DFT results

ordered Hf0.5Ti0.5MoN2 (space group C2/m, no. 12), (010) face, 4.3 Å film
functional: PBEsol+DMFT
electronic heat capacity coefficient γ: 7.328 mJ/(mol K²)

W2Mo2Co (space group Cm), (010) surface, 6.3 Å film
functional: PBEsol+DMFT
electronic heat capacity coefficient γ: 18.735 mJ/(mol K²)

IrRh2Co4 (space group Imm2, no. 44)
functional: PBEsol+DMFT
electronic heat capacity coefficient γ: 66.311 mJ/(mol K²)

CaNi2AlGa (space group I-4m2, no. 119)
functional: PBEsol+DMFT
electronic heat capacity coefficient γ: 7.760 mJ/(mol K²)

NiCo5Ge3 (space group P63/mcm), at 2 GPa
functional: PBEsol+DMFT
electronic heat capacity coefficient γ: 45.045 mJ/(mol K²)

Hf6NiSe2 (space group P-62m, no. 189), (10-10) face, 6.3 Å film
functional: PBEsol+DMFT
electronic heat capacity coefficient γ: 29.178 mJ/(mol K²)

merenskyite (palladium ditelluride) (PdTe2), +3% biaxial strain in the (10-10) plane
functional: PBEsol+DMFT
electronic heat capacity coefficient γ: 3.531 mJ/(mol K²)
experiment: PdTe2 (P-3m1): Sommerfeld coefficient = 6 mJ/(mol K²) (from 0.4 to 3 K, from the normal state's heat capacity, on a single crystal)

NaLaNiCuAs2 (space group P-6m2, no. 187), 2 + 2 superlattice
functional: PBEsol+DMFT
electronic heat capacity coefficient γ: 5.430 mJ/(mol K²)

CoN (space group P-6m2)
functional: PBEsol+DMFT
electronic heat capacity coefficient γ: 7.962 mJ/(mol K²)

LiNi2P2 (space group I4/mmm, no. 139), +4.5% biaxial strain in the (001) plane, other dimensions held
functional: PBEsol+DMFT
electronic heat capacity coefficient γ: 7.800 mJ/(mol K²)

Ti2InC MAX phase, -0.75% uniaxial strain along [0001]
functional: PBEsol+DMFT
electronic heat capacity coefficient γ: 3.148 mJ/(mol K²)

NiPd2Cu3P6 (space group R-3, no. 148)
functional: PBEsol+DMFT
electronic heat capacity coefficient γ: 10.97 mJ/(mol K²)